Simulation summary

r2SCAN gives MoNiTi₂ (P4/mmm) an absolute entropy at 298.15 K of 123.00 J/(mol K).

PET-OMAD-S (machine-learned potential) predicts that Cd₂MgSe₃ (P3̄m1) has an absolute entropy at 298.15 K of 254.28 J/(mol K).

r2SCAN gives RhTa (P4/mmm) an absolute entropy at 298.15 K of 76.28 J/(mol K).

PBEsol predicts that N₃Sc₂Y (P3̄m1) has an absolute entropy at 298.15 K of 102.78 J/(mol K).

PBEsol predicts that AgS₂Sc (P4̄2₁m) has an absolute entropy at 298.15 K of 128.96 J/(mol K).

PBEsol gives WC-type ruthenium monoboride (RuB) an absolute entropy at 298.15 K of 31.22 J/(mol K).

PBEsol gives Al2AsSb (R-3m) an absolute entropy at 298.15 K of 145.12 J/(mol K).

r2SCAN gives Ba₃S₂Se (P3̄m1) an absolute entropy at 298.15 K of 249.42 J/(mol K).

PET-OMAD-S (machine-learned potential) gives barium thioaluminate (BaAl2S4) (I422) an absolute entropy at 298.15 K of 205.52 J/(mol K).

r2SCAN predicts that CdMg₂O₃ (P3̄m1) has an absolute entropy at 298.15 K of 109.80 J/(mol K).

r2SCAN predicts that MoSi2-type FeAl2 (I4/mmm) has an absolute entropy at 298.15 K of 57.48 J/(mol K).

PBEsol gives GaB2NSb2 (P3m1) an absolute entropy at 298.15 K of 130.20 J/(mol K).

PET-OMAD-S (machine-learned potential) gives AlCdSbSe (R3m) an absolute entropy at 298.15 K of 152.00 J/(mol K).

PET-OMAD-S (machine-learned potential) predicts that TiMo3 (P4/mmm) has an absolute entropy at 298.15 K of 114.08 J/(mol K).

PBEsol predicts that AlTa (P6₃/mmc) has an absolute entropy at 298.15 K of 60.54 J/(mol K).

PBEsol gives AgBaP (P6₃/mmc) an absolute entropy at 298.15 K of 120.96 J/(mol K).

PBEsol gives tetragonal hafnium oxide (HfO2) (at 5 GPa) an absolute entropy at 298.15 K of 58.08 J/(mol K). Experimentally, HfO2 (monoclinic, P21/c) at ambient pressure has a standard entropy of 59.4 J/(mol K) (298 K).

PBEsol gives rubidium chloride (RbCl) (P6₃/mmc) an absolute entropy at 298.15 K of 95.06 J/(mol K). As measured, RbCl (B1, Fm-3m) has a standard entropy of 95.9 J/(mol K) (298.15 K).

PET-OMAD-S (machine-learned potential) gives Al₂CaTe₄ (I422) an absolute entropy at 298.15 K of 284.48 J/(mol K).

PBEsol predicts that CaN₂Zr (R3̄m) has an absolute entropy at 298.15 K of 72.32 J/(mol K).

PET-OMAD-S (machine-learned potential) predicts that NiRuSc₂ (P4/mmm) has an absolute entropy at 298.15 K of 123.36 J/(mol K).

PBEsol predicts that CoO₂Pt (R3̄m) has an absolute entropy at 298.15 K of 67.72 J/(mol K).

r2SCAN gives Al₂BaTe₄ (I422) an absolute entropy at 298.15 K of 292.11 J/(mol K).

PET-OMAD-S (machine-learned potential) predicts that Be₂MgN₂ (P3̄m1) has an absolute entropy at 298.15 K of 42.825 J/(mol K).

r2SCAN predicts that wurtzite AlN (P63mc) has an absolute entropy at 298.15 K of 19.630 J/(mol K). In the lab, AlN (P63mc) shows a standard entropy of 20.2 J/(mol K) (298.15 K, evaluated compilation).

r2SCAN gives MgSnSe2 (R-3m) an absolute entropy at 298.15 K of 167.36 J/(mol K).

r2SCAN gives Ba3SSe2 (P-3m1) an absolute entropy at 298.15 K of 261.96 J/(mol K).

PET-OMAD-S (machine-learned potential) predicts that α-B (R-3m) (at 7.5 GPa) has an absolute entropy at 298.15 K of 4.983 J/(mol K). Experimentally, B (β, R-3m) at ambient pressure has a standard entropy of 5.86 J/(mol K) (298.15 K).

r2SCAN predicts that InAl2PAs2 (P3m1) has an absolute entropy at 298.15 K of 170.64 J/(mol K).

r2SCAN predicts that BaBi₂Ca₂ (P3̄m1) has an absolute entropy at 298.15 K of 231.70 J/(mol K).

PBEsol predicts that ScAlN2 (R3m) has an absolute entropy at 298.15 K of 53.92 J/(mol K).

PET-OMAD-S (machine-learned potential) gives GaAlAsN (P3m1) an absolute entropy at 298.15 K of 99.84 J/(mol K).